Crystal  Symmetry  Functional  Result  lab value
CoRbF₃  Pm3̄m  r²SCAN+U  shear modulus 41.4 GPa; Young's modulus 106 GPa; Poisson ratio 0.28; density 4.77 g/cm³; hydrostatic bulk modulus 81.2 GPa; universal anisotropy index 0.02  shear modulus 39.7 GPa (VRH average of elastic constants of Rousseau et al.), Poisson's ratio 0.287 (perovskite (cubic), 295 K, Hill average from single-crystal constants, ultrasonic pulse), density 4.757 g/cm³ (perovskite (cubic), 295 K, X-ray), bulk modulus 80.1 GPa (adiabatic)
YHfCu2Sn2  P-3m1  r2SCAN meta-GGA  shear modulus 56.3 GPa; Young's modulus 141 GPa; Poisson ratio 0.25; density 8.68 g/cm³; hydrostatic bulk modulus 91.5 GPa; universal anisotropy index 0.66  -
MnPrSi  P4/nmm  r2SCAN meta-GGA  shear modulus 51.2 GPa; Young's modulus 124 GPa; Poisson ratio 0.21; density 5.78 g/cm³; hydrostatic bulk modulus 72.2 GPa; universal anisotropy index 0.31  -
Al₂Au₃PdZr₂  P3m1  r2SCAN meta-GGA  shear modulus 57.7 GPa; Young's modulus 153 GPa; Poisson ratio 0.33; density 10.7 g/cm³; hydrostatic bulk modulus 151 GPa; universal anisotropy index 0.25  -
CeMnGe  P4/nmm  r2SCAN meta-GGA  shear modulus 46 GPa; Young's modulus 111 GPa  -
Pd6Ag2S  Fm-3m  r2SCAN meta-GGA  shear modulus 23 GPa; Young's modulus 66 GPa  -
Fe2VSi  Fm-3m  r2SCAN meta-GGA  shear modulus 131 GPa; Young's modulus 325 GPa  -
Tl6TeO12  R-3  r2SCAN meta-GGA  shear modulus 43 GPa; Young's modulus 117 GPa  -
C₉H₁₃ClNO₂P  P1̄  r²SCAN+rVV10  shear modulus 5.7 GPa; Young's modulus 14.3 GPa; Poisson ratio 0.25; density 1.45 g/cm³; hydrostatic bulk modulus 9.3 GPa; universal anisotropy index 1.4  -
Al₂₂Mo₅  Fdd2  r2SCAN meta-GGA  shear modulus 97.8 GPa; Young's modulus 236 GPa; Poisson ratio 0.21; density 4.35 g/cm³; hydrostatic bulk modulus 132 GPa; universal anisotropy index 0.06  -
Pd₇Sc₃  C2/m  r2SCAN meta-GGA  shear modulus 58.7 GPa; Young's modulus 156 GPa; Poisson ratio 0.33; density 9.10 g/cm³; hydrostatic bulk modulus 150 GPa; universal anisotropy index 0.60  -
Fe₆MnCo₃ZnGeO₁₆  Cm  r²SCAN+U  shear modulus 69 GPa; Young's modulus 183 GPa  -
AuSrBaN  Cmcm  r²SCAN+rVV10  shear modulus 21.5 GPa; Young's modulus 56.3 GPa; Poisson ratio 0.31; density 7.26 g/cm³; hydrostatic bulk modulus 48.8 GPa; universal anisotropy index 0.40  -
Zn₅Ca₂Si₃  P4mm  r2SCAN meta-GGA  shear modulus 50.9 GPa; Young's modulus 125 GPa; Poisson ratio 0.22; density 4.57 g/cm³; hydrostatic bulk modulus 75.4 GPa; universal anisotropy index 0.15  -
Y2CuIn3  P3m1  r2SCAN meta-GGA  shear modulus 45.7 GPa; Young's modulus 112 GPa; Poisson ratio 0.23; density 6.82 g/cm³; hydrostatic bulk modulus 68.2 GPa; universal anisotropy index 0.31  -
AlGaMgTe₄  I4̄  r²SCAN+rVV10  shear modulus 17.0 GPa; Young's modulus 43.2 GPa; Poisson ratio 0.27; density 4.66 g/cm³; hydrostatic bulk modulus 31.5 GPa; universal anisotropy index 1.2  -
AlAuSe₂  Ibam  r²SCAN+rVV10  shear modulus 16.7 GPa; Young's modulus 41.9 GPa; Poisson ratio 0.25; density 6.60 g/cm³; hydrostatic bulk modulus 24.6 GPa; universal anisotropy index 1.2  -
Ni₃Sc₂Y  P4/mmm  r2SCAN meta-GGA  shear modulus 43.1 GPa; Young's modulus 114 GPa; Poisson ratio 0.32; density 5.88 g/cm³; hydrostatic bulk modulus 106 GPa; universal anisotropy index 0.03  -
Zn₂Cu₄Sr₃  C2/m  r2SCAN meta-GGA  shear modulus 16.4 GPa; Young's modulus 43.7 GPa; Poisson ratio 0.33; density 5.39 g/cm³; hydrostatic bulk modulus 41.5 GPa; universal anisotropy index 1.8  -
Ni3Pt2  I4/mmm  r2SCAN meta-GGA  shear modulus 91.5 GPa; Young's modulus 242 GPa; Poisson ratio 0.32; density 14.9 g/cm³; hydrostatic bulk modulus 228 GPa; universal anisotropy index 0.85  -
Pt₂Y₃La  Pmc2₁  r2SCAN meta-GGA  shear modulus 20.2 GPa; Young's modulus 55.0 GPa; Poisson ratio 0.37; density 8.45 g/cm³; hydrostatic bulk modulus 67.8 GPa; universal anisotropy index 0.77  -
Pt₁₂TaSc₃  P4/mmm  r2SCAN meta-GGA  shear modulus 104 GPa; Young's modulus 272 GPa; Poisson ratio 0.30; density 17.5 g/cm³; hydrostatic bulk modulus 232 GPa; universal anisotropy index 0.33  -
Ti2OsO6  P42/mnm  r2SCAN meta-GGA  shear modulus 102 GPa; Young's modulus 269 GPa  -
SnMgCu₂S₄  I4̄  r²SCAN+rVV10  shear modulus 26 GPa; Young's modulus 71 GPa  -